The measured first ionization energy of chlorine is 12.97 eV.

For argon, the first ionization energy is 15.76 eV.

The first ionization energy of potassium is 4.34 eV.

What is the first ionization energy of calcium? It is 6.11 eV.

The first ionization energy of scandium is 6.56 eV.

Titanium has a first ionization energy of 6.83 eV.

The first ionization energy of the vanadium atom is 6.75 eV.

What is the first ionization energy of chromium? It is 6.77 eV.

The first ionization energy of manganese is 7.43 eV.

In the gas phase, iron has a first ionization energy of 7.90 eV as a free atom.